Computed values

- Rb<sub>3</sub>FeS<sub>3</sub> (P2<sub>1</sub>/c, monoclinic): r2SCAN+rVV10 magnetic moment 0.00 μB per atom
- ZnInGaSn (F-43m, cubic): r2SCAN meta-GGA unscreened plasma energy of free electrons 9.89 eV, lowest plasmon 12.43 eV, plasmonic quality −ε1/ε2 at 633 nm 3.4, sunlight absorbed by an opaque piece 8 %, daylight through a 10 nm film 11 %, mean interband ε2 from 800 to 2500 nm 73
- Sr2Bi2O5 (Pnma): GW (G₀W₀@r2SCAN) calculated least direct gap 4.03 eV, quasiparticle weight at valence top 0.77, quasiparticle weight at conduction bottom 0.81, calculated band gap with spin-orbit coupling 3.93 eV, calculated least direct gap with spin-orbit coupling 3.98 eV
- AsAt3 (R-3): vdW-DF2 formation energy -0.35 eV per atom
- CsCl-type CaHg (Pm-3m), (110) surface, 7.9 Å film: rev-vdW-DF2 surface energy 0.73 J/m²
- BaFe<sub>2</sub>(P<sub>2</sub>O<sub>7</sub>)<sub>2</sub> (P-1, triclinic), T = 600 K: r2SCAN+U frequency below which heat is carried in 100 nm grains (50%) 82 cm-1, frequency below which heat is carried in 100 nm grains (90%) 329 cm-1
- La2PtZnN (P4/mmm): r2SCAN meta-GGA lowest optical phonon at the zone centre (negative if imaginary) 19.14 cm⁻¹
- lithium tartrate (C222<sub>1</sub>, orthorhombic): r2SCAN+rVV10 bulk modulus 34 GPa
- MgPtGe (F-43m, cubic): r2SCAN meta-GGA (remark: metallic, and in good metals electrons carry most of the heat) bulk over shear modulus 3.58, longitudinal sound speed 4.14 km/s, transverse sound speed 1.87 km/s, mean sound speed 2.11 km/s, Debye temperature 238 K, minimum lattice thermal conductivity 0.63 W/(m K)
- BaGa2GeSe6 (C2/c): r2SCAN meta-GGA r2SCAN gap without the coupling 1.71 eV; vs measured: BaGa2GeSe6 (alloy, R3): band gap 2.22 eV
- Ni<sub>3</sub>Zn<sub>4</sub> (P6<sub>3</sub>/m, hexagonal): r2SCAN meta-GGA unscreened plasma energy of free electrons 4.97 eV, least unscreened plasma energy over polarisations 4.50 eV, lowest plasmon 12.60 eV, plasmonic quality −ε1/ε2 at 633 nm 0.55, sunlight absorbed by an opaque piece 36 %, daylight through a 10 nm film 33 %
- ScNi<sub>3</sub>Al<sub>2</sub> (P6/mmm, hexagonal): r2SCAN meta-GGA states at the Fermi level per eV per atom of its element (Sc 3d) 0.55, states at the Fermi level per eV per atom of its element (Ni 3d) 0.38, states at the Fermi level per eV per atom of its element (Al 3p) 0.30
- Fm-3m HoS(100) on P3121 Se(10-10): r2SCAN+rVV10 shortest distance across 2.74 Å, interface dipole -2.25 eV
- Te<sub>2</sub>SO<sub>7</sub> (Pmn2<sub>1</sub>, orthorhombic), C atom occupying an O lattice site, at (0.24, 0.91, 0.87) on the 4b Wyckoff position: r2SCAN+rVV10 with HSE06 band edges (remark: further charges may be stable) transition level above valence band (+4/+2) 1.57 eV, transition level below conduction band (+4/+2) 3.39 eV, transition level above valence band (+2/0) 1.85 eV, transition level below conduction band (+2/0) 3.10 eV
- cobalt trifluoride (I4<sub>1</sub>/a, tetragonal): r2SCAN+U largest altermagnetic splitting 0.27 eV, mean altermagnetic splitting 0.057 eV, lead of the best altermagnetic order over the best other 7.5 meV per magnetic atom
- Ta<sub>4</sub>RuCo<sub>7</sub> (P2/m, monoclinic): SevenNet-0 (machine-learned potential) volume 13.1 Å³ per atom
- Ca<sub>5</sub>Y<sub>3</sub>S<sub>8</sub> (R-3m, rhombohedral): r2SCAN meta-GGA interband ε2 (3 eV) 0.42, interband ε2 (5 eV) 3.9
- Ir<sub>5</sub>Ni (P4/mmm, tetragonal): r2SCAN meta-GGA lattice constant a 2.710 Å, lattice constant c 11.12 Å, density 20.74 g/cm³, mean distance to the nearest neighbour 2.641 Å, shortest distance from Ni to its first shell of neighbours 2.582 Å, longest distance from Ni to its first shell of neighbours 2.710 Å
- AlVMoO<sub>7</sub> (Pnma, orthorhombic): HSE06 hybrid DFT electronic permittivity 3.26, refractive index 1.80, birefringence 0.198, reflectance below the gap 0.082, electronic polarisability 14.4 Å³ per formula unit
- CsTaB<sub>2</sub>O<sub>6</sub> (Pmn2<sub>1</sub>, orthorhombic), Cs vacancy defect, in the growth environment that most promotes this defect: r2SCAN with HSE06 band edges (remark: further charges may be stable) formation energy with Fermi level in mid gap 0.72 eV
- AgZnAsO<sub>4</sub> (I-4, tetragonal): r2SCAN meta-GGA highest polar longitudinal frequency 865 cm-1
- Ag<sub>2</sub>MnTi<sub>2</sub>S<sub>6</sub> (P-31m, trigonal): r2SCAN meta-GGA field gradient Vzz (Ag) -1.61 ×10²¹ V/m², field gradient's asymmetry (Ag) 0.00, field gradient Vzz (Mn) 0.56 ×10²¹ V/m², field gradient's asymmetry (Mn) 0.25, quadrupole coupling size (Mn) 4.43 MHz, highest NQR line (Mn) 1.31 MHz
- Cu4Ag3 (I4/mmm): r2SCAN meta-GGA colour CIELAB (L*) 88, colour CIELAB (a*) 4, colour CIELAB (b*) 7, colour CIELAB (C*) 8
- CaReSiO<sub>5</sub> (C2/c, monoclinic), (11-1) face: r2SCAN meta-GGA surface energy 1.24 J/m²